Crystal, Space group, System, Method, Remark, Result, measured
"SrF2 (110)/trigonal SiO2 (10-11) heterojunction, lattice match 2", -, -, r2SCAN+rVV10 with HSE06 band edges, -, E_v(film) - E_v(substrate) -1.50 eV; E_c(film) - E_c(substrate) -0.291 eV, -
C1 P2 Ru2 Sr2, No. 12, -, DFT-r2SCAN, -, resistivity–mean free path product along the worst axis 41.0 ×10⁻¹⁶ Ω m², -
Mo1 O7 Te1 Zn2, No. 4, "interstitial oxygen, at the chemical potential limit most favorable to the defect", r2SCAN with HSE06 band edges, further charges may be stable, E_form at the VBM (q = +1) 0.88 eV; E_form at the VBM (q = 0) 1.84 eV; E_form at the VBM (q = -2) 7.27 eV, -
Pr3Al4Si6, P-3m1, (10-13) surface, DFT-r2SCAN, -, WF 3.54 eV, -
fcc Ar, -, -, SCAN+rVV10, -, theoretical electronic band gap 9.58 eV, band gap 14.2 eV (exciton series limit in absorption and reflection)
Ge1 La2 O8 W1, No. 82, valence-band holes, r2SCAN with spin–orbit coupling, "The holes are so heavy that they may hop rather than move in bands, which the calculation assumes", S at carrier concentration 1e+18 cm⁻³ and T = 900 K 867 uV/K; S at carrier concentration 1e+19 cm⁻³ and T = 900 K 669 uV/K; S at carrier concentration 1e+20 cm⁻³ and T = 900 K 470 uV/K; S at carrier concentration 1e+21 cm⁻³ and T = 900 K 272 uV/K, -
K5 Mo4 Nb4 O24 Sr3, No. 5, -, DFT-r2SCAN, -, mass density 5.26 g/cm3; energy above the convex hull of competing phases 7 meV atom⁻¹; cohesive energy (E_coh) 5.82 eV atom⁻¹; N(E_F) 0.15 per eV per atom, -
Bi2 Pt2 Sr1, No. 129, -, r2SCAN+rVV10, -, "plasma frequency 3.93 eV; RMS Fermi velocity 5.35 ×10⁵ m/s; figure of merit ρ_0λ 19.3 ×10⁻¹⁶ Ω m²; ω_p,min 2.26 eV; ω_p,max 4.53 eV; ρ_0λ along the best axis 14.7 ×10⁻¹⁶ Ω m²", -
La1 N7 Si4 Sr1, No. 186, -, DFT-r2SCAN, -, distance to the convex hull 115 meV atom⁻¹; cohesive energy (E_coh) 5.80 eV atom⁻¹; mass density 4.41 g/cm3, -
B1 Pd1 Pt1, No. 43, -, DFT-r2SCAN, -, "ħω_p (intraband, unscreened) 4.23 eV; minimum principal-axis bare plasma energy ħω_p,min 3.36 eV; lowest plasmon energy 19.54 eV; −ε′/ε″ (633 nm) 0.10; α_s (opaque sample) 42 %; VLT (10 nm film) 29 %", -
Mg2 Mn2 O9 Ta2, No. 165, -, r2SCAN+U, -, "u_rms,∥c(Mg, 298 K) 0.081 Å; r.m.s. amplitude of thermal vibration of Mg transverse to the c-axis at T = 298 K 0.072 Å; u_rms,∥c(Mn, 298 K) 0.081 Å; r.m.s. amplitude of thermal vibration of Mn transverse to the c-axis at T = 298 K 0.077 Å; u_rms,∥c(Ta, 298 K) 0.056 Å; r.m.s. amplitude of thermal vibration of Ta transverse to the c-axis at T = 298 K 0.061 Å", -
Co1 Fe1 Ti4, No. 123, -, DFT-r2SCAN, -, Ti 3d orbital occupancy per atom 3.0; occupied Ti 3d band center relative to the Fermi level -1.48 eV; Fe 3d orbital occupancy per atom 7.0; occupied Fe 3d band center relative to the Fermi level -1.78 eV; Co 3d orbital occupancy per atom 7.8; occupied Co 3d band center relative to the Fermi level -2.43 eV, -
Ta6NiRh, Pm-3, -, DFT-r2SCAN, -, formation energy per atom -0.22 eV atom⁻¹, -
Ag1 B1 C4 N4, No. 215, (001) plane strained biaxially by -1.6%, DFT-PBEsol, -, V/N 18.3 Å3/atom, -
Cu4 Ge4 La3(107) slab, No. 71, -, DFT-r2SCAN, -, WF 3.62 eV, -
Bi2 K1 Mg2 Rb1, No. 99, -, PBEsol0, -, V/N 33.8 Å3/atom, -
La1 Se4 Si1 Tl1, No. 4, -, r2SCAN+rVV10, -, V/N 28.4 Å3/atom, -
CaYPS, R3m, -, DFT-r2SCAN, -, B/G ratio 1.41; speed of longitudinal sound waves 6.34 km/s; shear sound velocity 3.83 km/s; mean sound speed 4.24 km/s; characteristic Debye temperature Θ 441 K; κ_min 0.95 W/m-K, -
Au1 Cu4 Ga3 La2, No. 115, -, DFT-r2SCAN, -, σ_abs/V for a small spherical nanoparticle in water at λ = 400–700 nm 25 μm²/μm³; σ_abs/V for a small spherical nanoparticle in water at λ = 700–1350 nm 5.0 μm²/μm³, -
Nb1 Re4 Ta5(110) slab, No. 123, -, DFT-r2SCAN, -, E_surf 3.24 J/m^2, -
La1 O6 Pd1 Sb1, No. 149, for T = 300 K, DFT-r2SCAN, -, 50% thermal conductivity accumulation frequency at 100 nm grain size 81 cm-1; 90% thermal conductivity accumulation frequency at 100 nm grain size 254 cm-1, -
Ge2 Nb5 Sn1, No. 140, -, DFT-r2SCAN, -, "real part of the dielectric function at 633 nm 1.2; optical dielectric constant (imaginary part, 633 nm) 20", -
dittmarite-type KMgPO4·H2O, -, -, DFT-r2SCAN, -, Fröhlich coupling constant α for electrons 3.34; electron-polaron binding energy E_b 186 meV; conduction-band polaron mass 0.98 m_0; effective LO phonon energy ħω_LO 53 meV, -
CH6BF4N3, No. 160, pressurized to 6 GPa, r2SCAN+D3(BJ), -, average electron effective mass 2.01 m_0, -
CoSnF6·6H2O, P-1, -, r2SCAN+U+rVV10, -, average electron effective mass 0.73 m_0, -
Ca1 Ir1 O3(130) slab, No. 63, -, DFT-r2SCAN, -, WF 3.76 eV, -
Al1 Mg1 Pd14, No. 123, -, DFT-r2SCAN, -, "plasma frequency 4.63 eV; RMS Fermi velocity 3.49 ×10⁵ m/s; figure of merit ρ_0λ 9.61 ×10⁻¹⁶ Ω m²; ω_p,min 4.17 eV; ω_p,max 4.84 eV; ρ_0λ along the best axis 8.96 ×10⁻¹⁶ Ω m²", -
C14 NbMn2, -, -, DFT-PBEsol, -, formation energy per atom -0.14 eV atom⁻¹, "formation enthalpy -45.04 kJ/mol (C14 Laves, MgZn2-type, 298 K, drop isoperibolic calorimetry in Ni bath)"
cubic Sc2O3, Ia-3, Si on Sc's site next to a vacancy of Sc, PBE0, the host may rearrange around Si_Sc–v_Sc(+1), "pair binding energy ((Si_Sc–V_Sc) (q = +1) formed from Si_Sc (q = +1) + V_Sc (q = 0), isolated defects minus complex) 1.11 eV", -
Cl6 Na1 Rb1 Zr1, No. 163, -, r2SCAN+rVV10, -, m_n* parallel to the (001) plane 18 m_0; m_e*[001] 18 m_0, -
Ag2 Ba2 O2 Se2 Zn1, No. 64, electron transport, HSE06 with spin–orbit coupling, -, S at carrier concentration 1e+18 cm⁻³ and T = 900 K -468 uV/K; S at carrier concentration 1e+19 cm⁻³ and T = 900 K -274 uV/K; S at carrier concentration 1e+20 cm⁻³ and T = 900 K -109 uV/K, -
P4 Se1 Y5, No. 12, -, DFT-r2SCAN, -, Y–P nearest-neighbor distance 2.78 Å; Y–Se nearest-neighbor distance 2.92 Å, -